First-principles data

DFT-r2SCAN run on La2AlCrO6 [Fm-3m] finished: rigidity modulus = 130 GPa, Young's modulus E = 322 GPa
DFT-PBE run on CrN [Pm-3m, #221] finished: ρ_calc = 5.91 g/cc, E_coh = 4.94 eV/atom, DOS at EF = 0.69 per eV per atom [experiment: CrN (NaCl type, Fm-3m): cohesive energy = 5.14 eV per atom; CrN (fcc, Fm-3m): density = 6.12 g/cm³]
r2SCAN+rVV10 run on RbSbTe₂ [C2/c, #15] finished: ρ_calc = 4.49 g/cc, signed distance to the hull of all other phases (positive above) = 28 meV atom⁻¹, E_coh = 2.74 eV/atom
Boltzmann equation in PET-MAD, on a structure that the potential relaxed and DFT didn't run on Tl₂Cu₂Sn₃Se₈ [C2/m, #12], temperature: 300 finished: direction-averaged lattice thermal conductivity at 300 K from the phonon BTE with a machine-learning interatomic potential = 0.76 W m⁻¹ K⁻¹, highest principal lattice thermal conductivity at 300 K from the Peierls–Boltzmann equation with a machine-learned force field = 1.12 W m⁻¹ K⁻¹, Boltzmann-transport lattice thermal conductivity κl along the poorest-conducting direction at 300 K from a machine-learned force field = 0.26 W m⁻¹ K⁻¹, anisotropy factor κ_lat(max)/κ_lat(min) at T = 300 K from the BTE with MLIP force constants = 4.34, isotropic average of κl at 300 K in the absence of isotopic disorder (MLFF-based Boltzmann transport calculation) = 0.77 W m⁻¹ K⁻¹, average phonon broadening relative to mode frequency at 300 K from the BTE with a machine-learning force field = 3.3 %
DFT-r2SCAN run on NiBeP [Pnma, #62] finished: volume per atom = 11.4 Å3/atom
DFT-r2SCAN run on Cr₂MoAsO₈ [Immm, #71] finished: maximum on-site magnetic moment = 2.33 μ_B, magnetisation μ0M = 0.00 T, energy advantage of parallel spin alignment over the best alternative arrangement = -18 meV per magnetic atom
DFT-r2SCAN run on Mg₂Ni₃P [R-3m, #166] finished: mean density of states in a window of roughly ±0.2 eV centred on EF = 0.488 states/eV per atom, directionally averaged bare plasma frequency = 5.012 eV, intraband plasma energy for polarisation parallel to the basal plane = 3.643 eV, intraband plasma frequency ωp (E ∥ c) = 6.987 eV, ρ0λ averaged over transport directions = 10.50 10⁻¹⁶ Ω m², basal-plane ρλ = 16.77 10⁻¹⁶ Ω m²
GW (G₀W₀@PBE) run on InAlN2O8 [C2] finished: theoretical direct gap Eg,dir = 5.716 eV
PET-OMAD-S (machine-learned potential) run on ZrVN [P4/nmm, #129] finished: Voigt–Reuss–Hill shear modulus = 122.8 GPa, aggregate Young's modulus Y (VRH) = 307.8 GPa, elastic stiffness constant C11 = 360.1 GPa, elastic stiffness constant C12 = 167.8 GPa, elastic stiffness constant C13 = 107.3 GPa, elastic stiffness constant C33 = 387.0 GPa
r2SCAN+rVV10 run on Ga₇Sb₅Se₂I₂ [Imm2, #44] finished: net spin moment = 0.00 μ_B/atom
DFT-r2SCAN run on LiScAu₂ [Fm-3m, #225] finished: width of the hyperbolic energy window = 0.00 eV, chroma √(a*² + b*²) = 6, CIELAB L* = 78, redness (a*) = 6, b* color value (+ yellow, − blue) = 3, minimum principal-axis plasma energy ħω_p,min = 6.94 eV
DFT-r2SCAN run on Na2BaSnS4 [I-42m] finished: volume per atom = 26.6 Å3/atom
PET-OMAD-S (machine-learned potential) run on Al₃N₂P [Imm2, #44] finished: volume per atom = 13.1 Å3/atom
DFT-r2SCAN run on SrGa₂S₄ [Fddd, #70] finished: ΔEf = -1.38 eV/atom
DFT-PBEsol run on La4PoO4Se [P4/mmm], temperature: 300 finished: κL in the highest-conductivity direction (BTE, PBEsol, 300 K) = 6.32 W m⁻¹ K⁻¹, PBEsol lattice thermal conductivity along the least conductive direction at 300 K = 1.74 W m⁻¹ K⁻¹, κL,max/κL,min (PBEsol, 300 K) = 3.6, directionally averaged isotopically pure lattice thermal conductivity κ_lat at 300 K from the Boltzmann transport equation with the PBEsol functional = 4.81 W m⁻¹ K⁻¹, mean frequency-normalised phonon broadening at 300 K from Boltzmann transport with the PBEsol functional = 2.3 %, MFP above which phonons contribute half of κL at 300 K from the Boltzmann transport equation with PBEsol = 9.4 nm
GFN1-xTB (tight binding) run on Ge₂SiC [P-4m2, #115] finished: mean density of states in a window of roughly ±0.2 eV centred on EF = 0.092 states/eV per atom
r2SCAN+rVV10 run on KCuSe [P21/c] finished: net spin moment = 0.00 μ_B/atom
DFT-HSE06 run on (H₃O)PbI₃ [R3c, #161] finished: theoretical VBM–CBM gap = 2.72 eV
DFT-r2SCAN run on Ca2CoNiSi6 [P4mm] finished: ρ_calc = 3.85 g/cc, signed distance to the hull of all other phases (positive above) = 41 meV atom⁻¹, E_coh = 4.61 eV/atom, DOS at EF = 0.28 per eV per atom
DFT-PBEsol run on Au₃In [Pmmn, #59], (100) slab, 9.4 Å thick finished: work function Φ = 4.92 eV
DFT-HSE06 run on Hg₂Br [C2/m, #12] finished: theoretical smallest direct band-gap energy Eg,dir = 1.03 eV
DFT-r2SCAN run on MoP [P-6m2], at 8 GPa finished: volume per atom = 13.9 Å3/atom [experiment: MoP (P-6m2) at ambient pressure: volume = 14.35 Å³/atom (diffraction)]
r2SCAN+rVV10 run on K2CuFeBr6 [P21/c] finished: net spin moment = 0.00 μ_B/atom
r2SCAN+rVV10 run on Ge₂Se₃ [Cmc2₁, #36] finished: ΔEf = -0.12 eV/atom
DFT-r2SCAN run on PdH [Fm-3m, #225] finished: ΔEf = -0.06 eV/atom
r2SCAN+rVV10 run on AcPt₃S₄ [Pm-3n, #223], (110) slab finished: work function Φ = 5.06 eV
DFT (LDA) run on cubic BaZrO₃ [Pm-3m, #221] finished: mean electronic dielectric constant ε∞ = 4.930 [experiment: electronic permittivity = 4]
DFT-r2SCAN run on MgCo₃SiB [P-62m, #189] (remark: the magnetic order is undecided) finished: net spin moment = 0.00 μ_B/atom
GLLB-SC run on rhombohedral KNbO₃ [R3m, #160] finished: theoretical VBM–CBM gap = 4.33 eV
DFT-r2SCAN run on Nb3AsP2 [Imm2] (remark: doubtful: it includes the strain energy of another functional's geometry) finished: ΔEf = -0.97 eV/atom
r2SCAN+rVV10 run on KCuP [P6₃/mmc, #194] finished: ρ_calc = 3.33 g/cc, signed distance to the hull of all other phases (positive above) = 93 meV atom⁻¹, E_coh = 3.18 eV/atom, DOS at EF = 0.65 per eV per atom
DFT-PBE run on ReMn₃ [Pm-3n, #223], spin-unpolarized finished: bulk modulus = 296 GPa